First-principles data

HSE06+D3(BJ) run on C5H5BrNO4Re [P-1, #2], at 1 GPa finished: volume = 11.6 Å³/atom; vs expt.: C5H5BrNO4Re (P-1) at ambient pressure: volume = 12.58 Å³/atom (293 K, diffraction)
DFT (r2SCAN) run on Ag2Cu4Sr3 [C2/m, #12] finished: volume = 23.6 Å³/atom
DFT (r2SCAN) run on Laves phase Fe3GeU2 [P6_3/mmc, #194] finished: volume = 15.6 Å³/atom
DFT (r2SCAN) run on O3Rb2Sn2 [R-3m, #166] finished: volume = 23.3 Å³/atom; vs expt.: volume = 23.07 Å³/atom (diffraction)
DFT (r2SCAN) run on Ni2NpSn2 [I4/mmm, #139] finished: volume = 20.1 Å³/atom
r2SCAN+rVV10 run on ordered Cs2.5K0.5Bi [P-6m2, #187] finished: volume = 54.2 Å³/atom
HSE06+D3 run on Ga12PoS11 [P31m, #157] finished: volume = 21.8 Å³/atom
hybrid DFT (HSE06) run on triclinic CaGe2O5, +3% biaxial strain parallel to (010) finished: volume = 11.9 Å³/atom; vs expt.: unstrained CaGe2O5 (P-1): volume = 11.35 Å³/atom (diffraction)
BLYP run on Mo3Ni2O8 [P6_3mc, #186] finished: volume = 11.5 Å³/atom
DFT (PBEsol) run on ScHf2NbCo8 [R3m] finished: volume = 12.7 Å³/atom
MACE-MPA-0 (machine-learned potential) run on Mo6Nb2W [C2/m, #12] finished: volume = 16.2 Å³/atom
r2SCAN+rVV10 run on ordered In0.5Ga1.5S3 [P3_1, #144] finished: volume = 22.4 Å³/atom